marcasite-type FeSe$_{2}$ (space group Pnnm) | DFT (PBE) (remark: doubtful) | cell length a: 4.804 Å | unit-cell edge length b: 5.781 Å | cell parameter along the c axis: 3.600 Å | volumetric mass density: 7.101 g/cm³ | mean distance to the closest neighbouring atom: 2.369 Å | closest atom–atom distance: 2.369 Å [experiment: a = 4.8, b = 5.782, c = 3.583 Å (diffraction, on the paper's own axes), density = 7.134 g/cm³ (ferroselite, 298 K, X-ray cell volume)]
B32 LiGa, biaxially strained by -3% in the (001) plane, cell otherwise fixed | DFT (PBEsol) (remark: doubtful) | intrinsic resistivity at 300 K: 35.6 uOhm cm
Co$_{6}$Pt$_{2}$H (space group P$\bar{3}$m1), double counting: fixed, kelvin: 600 | PBEsol+DMFT at 600 K with a fixed double counting | magnetic-ion share of the DMFT DOS at the gap edge where that share is smaller (0 if gapless or if a wide band sets the gap): 0.0 % | average long-lived magnetic moment of the Co atoms from DMFT: 0.9 μB
HCl phase III | r2SCAN meta-GGA | average volume per atom: 19.8 A^3/atom [experiment: volume = 19.77 Å³/atom (diffraction)]
SnGeSi$_{4}$(010) surface (space group Imm2), H-terminated 6.0 Å slab | DFT (PBEsol) | surface energy referenced to the bulk and molecular H$_{2}$: 0.216 J/m2
fcc Ir (space group Fm$\bar{3}$m), +1.8% [001]/[110] shear strain | DFT (PBEsol) | theoretical bandgap: 0.00 eV [experiment: unstrained Ir (fcc, Fm-3m): band gap = 0 eV (a metal, no gap)]
NaSbF$_{6}$ (space group Fm$\bar{3}$m), at 1.5 GPa | DFT (PBEsol) (remark: doubtful) | hole eff. mass (directional harmonic avg.): 4.632 m_0
CuAu-type CuInS$_{2}$ | r2SCAN meta-GGA | α$_{V}$/3 at room temperature (r2SCAN, full QHA): 9.7 ×10⁻⁶ K⁻¹ | fraction of the positive contribution to thermal expansion canceled by modes with negative Grüneisen parameters at room temperature (r2SCAN): 8 % | minimum axial CTE at room temperature (r2SCAN): 8.6 ×10⁻⁶ K⁻¹
AgYTe$_{2}$ (space group P$\bar{4}$2$_{1}$m) | r2SCAN meta-GGA | net spin moment: 0.00 μB per atom
SrIr$_{2}$Si$_{2}$ (space group I4/mmm), wavelength: 800, thickness: 10 | DFT (PBE) | minimum plasma energy over polarizations: 3.61 eV | R at 800 nm: 57 % | localized surface plasmon resonance quality factor −ε$_{1}$/ε$_{2}$ at 800 nm: 0.00 | CIE 1976 lightness (L*): 71 | CIE a*: 3 | b* value: 5
LiInO$_{2}$ (space group I4$_{1}$/amd), +1% equibiaxial strain in (001) | PET-OMAD-S (machine-learned potential) | energy difference ΔE with respect to the unstrained lattice: 1.574 meV/atom | average in-plane normal stress (+ tensile, − compressive): 2.228 GPa
YPt2Au (space group P4/mmm) | r2SCAN meta-GGA | volumetric mass density: 15.75 g/cm³ | energy above the convex hull of competing phases: 16 meV/atom | E$_{coh}$ per atom: 5.69 eV per atom | DOS at the Fermi level: 0.20 per eV per atom
Al$_{2}$SnO(BO$_{3}$)$_{2}$ (space group R$\bar{3}$) | r²SCAN+rVV10 | lowest zone-centre optical mode frequency: -54 1/cm | maximum zone-center phonon frequency with LO-TO splitting: 1385 1/cm
ordered Rb$_{1.5}$Li$_{1.5}$Sb (space group R$\bar{3}$m) | HSE06 hybrid DFT | theoretical direct band gap: 1.84 eV
RbSrPd$_{4}$ (space group F$\bar{4}$3m) | r2SCAN meta-GGA | theoretical bandgap: 0.00 eV
TaWCo6 (space group P-6m2) | DFT (PBEsol) | E$_{f}$: -0.21 eV per atom
Li$_{2}$NbAsO$_{6}$ (space group R3) | DFT (PBE) | theoretical direct band gap: 2.699 eV
CaNiO$_{3}$ (space group R$\bar{3}$), without spin polarization | r2SCAN meta-GGA | E$_{f}$: -1.82 eV per atom
Pb$_{2}$NH (space group R$\bar{3}$m) | PET-OMAD-S (machine-learned potential) | softest optical mode frequency at q = 0 (negative if unstable): -352.8 1/cm
InGaBAs3 (space group Imm2) | PET-OMat-S (machine-learned potential) | softest optical mode frequency at q = 0 (negative if unstable): 57.92 1/cm
TlCl (space group Fm$\bar{3}$m), cell parameters taken from CsCl | PET-OMAD-S (machine-learned potential) | bulk modulus K: 5 GPa [experiment: unstrained TlCl (Pm-3m): bulk modulus = 23.5 GPa]
B2PSb (space group R3m), +3% biaxial strain in the (0001) plane | revPBE+D3(BJ)+SOC | theoretical bandgap: 0.43 eV
InGaScAlO$_{6}$ (space group R3), uniaxial [0001] strain of -0.5% | CHGNet 0.3.0 (machine-learned potential) | energy difference ΔE with respect to the unstrained lattice: 0.143 meV/atom | uniaxial stress (+ tensile, − compressive): -0.858 GPa
ZrNbSi$_{2}$ (space group R$\bar{3}$m) | SevenNet-0 (machine-learned potential) (remark: doubtful: it relaxed to a cell whose proportions differ from the given one's by over 8%) | softest optical mode frequency at q = 0 (negative if unstable): 169.4 1/cm
ErBi$_{2}$O$_{4}$Br (space group P4/mmm) | DFT (PBE) | E$_{f}$: -1.99 eV per atom
KInSnTe$_{4}$ (space group I222), element: In | PBEsol, harmonic | PBEsol frequency of the lowest zone-center optical mode (imaginary shown as negative): 14 1/cm | PBEsol wavenumber of the highest mode at q = 0 with no LO-TO correction: 200 1/cm | PBEsol-calculated frequency of the lowest-lying cell-doubling phonon (negative for an unstable mode): 14 1/cm | largest imaginary phonon frequency from PBEsol (shown as negative, 0 if none): 0 1/cm | ω$_{max}$ (PBEsol phonons): 204 1/cm | mean vibrational frequency calculated with the PBEsol functional: 95 1/cm
EuO (space group P6$_{3}$/mmc) | r²SCAN+rVV10 | maximum local moment m$_{max}$: 6.68 μB | magnetization: 2.53 T | Fermi-level spin polarization magnitude: 100 % | ferromagnetic stabilization energy relative to the lowest competing magnetic order: 42 meV per magnetic atom [experiment: EuO (Fm-3m): saturation magnetisation = 2.4 T (0 K); EuO (rock salt, Fm-3m): ordered moment = 6.9 μB (for Eu)]
BiFeO$_{3}$ (space group P2/c) | r2SCAN meta-GGA | theoretical direct band gap: 2.50 eV
Ba$_{3}$WO$_{6}$ (space group P2$_{1}$/c) | r2SCAN meta-GGA | E$_{f}$: -2.91 eV per atom
CaTcRuP$_{2}$ (space group I$\bar{4}$m2) | r2SCAN meta-GGA | volumetric mass density: 6.08 g/cm³ | E$_{coh}$ per atom: 5.23 eV per atom | DOS at the Fermi level: 0.544 per eV per atom
Tl2Ag2TeS (space group Pmn21) | HSE06 hybrid DFT | theoretical direct band gap: 0.98 eV
PdF$_{2}$ (space group P$\bar{3}$1m) | r2SCAN meta-GGA | Debye sound velocity: 2.23 km s⁻¹ | maximum sound velocity over all directions: 5.02 km s⁻¹ | minimum sound velocity over all directions: 1.41 km s⁻¹ | polycrystalline acoustic impedance: 26.8 MRayl | minimum lattice thermal conductivity at room temperature (Cahill model): 0.77 W m-1 K-1